First-principles data

At the r2SCAN level, Ba2MgIn3 in Cm shows an energy above the convex hull of 5 meV atom⁻¹, a cohesive energy of 2.71 eV atom⁻¹, a density of states at the Fermi level of 0.46 per eV per atom, a γ_bare of 6.54 mJ/(mol K²) and a mass density of 5.38 g cm⁻³.
According to r2SCAN, La2EuPt3Pb3 in Amm2 has an energy above the convex hull of 0.0 meV atom⁻¹, a cohesive energy of 4.91 eV atom⁻¹, a density of states at the Fermi level of 0.50 per eV per atom, a γ_bare of 10.53 mJ/(mol K²), a mass density of 12.21 g cm⁻³ and a DFT+SOC formation energy of -0.939 eV atom⁻¹.
At the r2SCAN level, MgPdRh2O6 in Cmmm shows an energy above the convex hull of 60 meV atom⁻¹, a cohesive energy of 4.60 eV atom⁻¹, a density of states at the Fermi level of 0.40 per eV per atom, a γ_bare of 9.4 mJ/(mol K²) and a mass density of 6.55 g cm⁻³.
At the r2SCAN level, Sc5Ge4 in Pnma shows a phonon entropy at 50 K of 19.8 J/(mol K), a phonon entropy at 100 K of 83.7 J/(mol K), a phonon entropy at 200 K of 200.7 J/(mol K), a phonon entropy at 298 K of 281.7 J/(mol K), a phonon entropy at 600 K of 433.8 J/(mol K) and a phonon entropy at 1000 K of 547.2 J/(mol K).
At the r2SCAN+rVV10 level, KNaMnSe3 in P-1 shows an energy above the convex hull of 74 meV atom⁻¹, a cohesive energy of 3.25 eV atom⁻¹, a density of states at the Fermi level of 0.22 per eV per atom, a γ_bare of 3.06 mJ/(mol K²) and a mass density of 3.82 g cm⁻³.
At the r2SCAN level, VRuRhZn in F-43m shows an energy above the convex hull of 19 meV atom⁻¹, a cohesive energy of 4.92 eV atom⁻¹, a density of states at the Fermi level of 0.12 per eV per atom, a γ_bare of 1.16 mJ/(mol K²) and a mass density of 10.05 g cm⁻³.
According to PBEsol+DMFT at 600 K with a fixed double counting, PdSn in Pnma has a DMFT magnetic-ion character of the band-edge states (lesser of the two edge values, 0 if there is no gap or a broad band defines it) of 0.00 % and an electronic heat capacity coefficient by DMFT of 1.16 mJ/(mol K²).
At the r2SCAN+rVV10 level, a-Ge44As24Se32 (remark: a learned potential made the glass) shows a S_vib at room temperature of 4.57 k_B per atom and a ZPE of 28.5 meV atom⁻¹.
According to PBEsol, quasi-harmonic to first order, at constant pressure, with the electrons' part, if any, DyYbMg4Cd2 in P-4m2 has an isobaric heat capacity Cp at room temperature (PBEsol) of 200.0 J/(mol K).
According to PBEsol+DMFT, ordered Mg2Zn1.5Cd1.5Co in R-3m (SL with (m, n) = (1, 1)) has an electronic heat capacity coefficient of 13.506 mJ/(mol K²).
At the r2SCAN level, Ta3Mn4Ga in P4/mmm shows an energy above the convex hull of 64 meV atom⁻¹, a cohesive energy of 5.06 eV atom⁻¹, a density of states at the Fermi level of 0.32 per eV per atom, a γ_bare of 6.00 mJ/(mol K²), a mass density of 11.87 g cm⁻³ and a DFT+SOC formation energy of -0.118 eV atom⁻¹.
At the PBEsol+DMFT at 600 K with a fixed double counting level, Zr2Ni2Sn in P4/mbm shows a DMFT magnetic-ion character of the band-edge states (lesser of the two edge values, 0 if there is no gap or a broad band defines it) of 0.00 % and an electronic heat capacity coefficient by DMFT of 6.75 mJ/(mol K²).
According to r2SCAN+rVV10, SbSiSe3 in R-3 has a phonon entropy at 50 K of 30.0 J/(mol K), a phonon entropy at 100 K of 76.5 J/(mol K), a phonon entropy at 200 K of 143.0 J/(mol K), a phonon entropy at 298 K of 187.5 J/(mol K), a phonon entropy at 600 K of 271.0 J/(mol K) and a phonon entropy at 1000 K of 334.0 J/(mol K).
According to r2SCAN+U, Rb2MnO3 in Cmcm has a phonon entropy at 50 K of 22.8 J/(mol K), a phonon entropy at 100 K of 62.4 J/(mol K), a phonon entropy at 200 K of 124.8 J/(mol K), a phonon entropy at 298 K of 171.6 J/(mol K), a phonon entropy at 600 K of 265.8 J/(mol K) and a phonon entropy at 1000 K of 339.6 J/(mol K).
At the PBEsol+DMFT level, Ti2InSi in P4/mmm shows an electronic heat capacity coefficient of 5.968 mJ/(mol K²).
According to r2SCAN, Zr4Au3 in I4/mmm has an energy above the convex hull of 21 meV atom⁻¹, a cohesive energy of 5.23 eV atom⁻¹, a density of states at the Fermi level of 0.45 per eV per atom, a γ_bare of 7.35 mJ/(mol K²), a mass density of 11.08 g cm⁻³ and a DFT+SOC formation energy of -0.537 eV atom⁻¹.
According to r2SCAN, Mo in Im-3m has a phonon entropy at 50 K of 1.2 J/(mol K), a phonon entropy at 100 K of 7.1 J/(mol K), a phonon entropy at 200 K of 19.5 J/(mol K), a phonon entropy at 298 K of 28.4 J/(mol K), a phonon entropy at 600 K of 45.1 J/(mol K) and a phonon entropy at 1000 K of 57.7 J/(mol K). As measured, Mo (Im-3m) has a standard entropy of 6.8 cal/(mol K) (298 K).
At the PBEsol, harmonic level, ordered Hf0.5Zr0.5O2 in P-4m2 shows an ω_upper/ω_lower for the first phonon band gap (PBEsol, 1 if none) of 1, a phonon zero-point energy (ZPE) with the PBEsol functional of 66.5 meV atom⁻¹ and a vibrational entropy at 298 K (PBEsol) of 59.4 J/(mol K).
According to LDA, zinc-blende MgO has an average linear CTE at room temperature of 4.639 ppm/K, an overall Grueneisen parameter (T = 300 K) of 0.716, a Cp(300 K) of 35.90 J/(mol K) and a S at 298.15 K of 29.04 J/(mol K). As measured, MgO (Fm-3m) has a linear thermal expansion coefficient of 13.5 10⁻⁶/K (average) and a Grüneisen parameter of 1.52 (295 K, from measured expansion). As measured, MgO (periclase, Fm-3m) has a standard entropy of 26.94 J/(mol K) (298 K). As measured, MgO (phase not stated) has a heat capacity of 37.2 J/(mol K) (298 K, fused, 99.9% MgO).
At the r2SCAN level, Li3Cu2Ge2 in R-3m shows an energy above the convex hull of 7 meV atom⁻¹, a cohesive energy of 3.18 eV atom⁻¹, a density of states at the Fermi level of 0.23 per eV per atom, a γ_bare of 3.85 mJ/(mol K²) and a mass density of 5.16 g cm⁻³.
At the r2SCAN level, Ni2In3 with Zn on 3 of 8 Ni sites and Al on 2 of 12 In sites (remark: it fails the test of stability) shows a relative formation volume of -3.97 %, a formation energy (E_form) of -0.125 eV/atom and an E_hull (compound itself excluded from the hull) of 0.11 eV/atom.
At the r2SCAN level, TiTaCrRh in P4mm shows an energy above the convex hull of 53 meV atom⁻¹, a cohesive energy of 5.76 eV atom⁻¹, a density of states at the Fermi level of 0.38 per eV per atom, a γ_bare of 3.60 mJ/(mol K²), a mass density of 10.86 g cm⁻³ and a DFT+SOC formation energy of -0.375 eV atom⁻¹.
According to r2SCAN, ScMnGa in Imma has an energy above the convex hull of 35 meV atom⁻¹, a cohesive energy of 3.82 eV atom⁻¹, a density of states at the Fermi level of 0.66 per eV per atom, a γ_bare of 4.68 mJ/(mol K²) and a mass density of 5.48 g cm⁻³.
At the PBEsol+DMFT level, NbPtZn in P-6m2 shows an electronic heat capacity coefficient of 3.168 mJ/(mol K²).
According to r2SCAN, Ca2NiRh4B4 in Fmmm has an energy above the convex hull of 5 meV atom⁻¹, a cohesive energy of 5.67 eV atom⁻¹, a density of states at the Fermi level of 0.10 per eV per atom, a γ_bare of 2.6 mJ/(mol K²) and a mass density of 6.88 g cm⁻³.
According to PBEsol+DMFT, Mo2Mn3Al in Cmmm has an electronic heat capacity coefficient of 11.736 mJ/(mol K²).
According to r2SCAN+U, Ag2MnCl6 in P2_1/c has an energy above the convex hull of 18 meV atom⁻¹, a density of states at the Fermi level of 0.36 per eV per atom, a γ_bare of 7.56 mJ/(mol K²) and a mass density of 3.67 g cm⁻³.
At the r2SCAN level, AgSnTeO6 in C2/c shows a phonon entropy at 50 K of 14.4 J/(mol K), a phonon entropy at 100 K of 48.6 J/(mol K), a phonon entropy at 200 K of 117.0 J/(mol K), a phonon entropy at 298 K of 177.3 J/(mol K), a phonon entropy at 600 K of 309.6 J/(mol K) and a phonon entropy at 1000 K of 418.5 J/(mol K).
According to PBEsol+DMFT, W3VN4 in P3m1 has an electronic heat capacity coefficient of 18.248 mJ/(mol K²).
According to r2SCAN, CuMgAs2O7 in P2_1/c has a heat capacity Cv at 50 K of 31 J/(mol K), a heat capacity Cv at 100 K of 85 J/(mol K), a heat capacity Cv at 200 K of 158 J/(mol K), a heat capacity Cv at 298 K of 198 J/(mol K), a heat capacity Cv at 600 K of 248 J/(mol K) and a heat capacity Cv at 1000 K of 264 J/(mol K).
At the r2SCAN level, NASICON-type SrTi4(PO4)6 shows a heat capacity Cv at 50 K of 77 J/(mol K), a heat capacity Cv at 100 K of 217 J/(mol K), a heat capacity Cv at 200 K of 430 J/(mol K), a heat capacity Cv at 298 K of 564 J/(mol K), a heat capacity Cv at 600 K of 752 J/(mol K) and a heat capacity Cv at 1000 K of 822 J/(mol K).
At the r2SCAN level, Hf2MoCr3 in R-3m shows an energy above the convex hull of 83 meV atom⁻¹, a cohesive energy of 4.76 eV atom⁻¹, a density of states at the Fermi level of 0.56 per eV per atom, a γ_bare of 7.98 mJ/(mol K²), a mass density of 10.6 g cm⁻³ and a DFT+SOC formation energy of 0.037 eV atom⁻¹.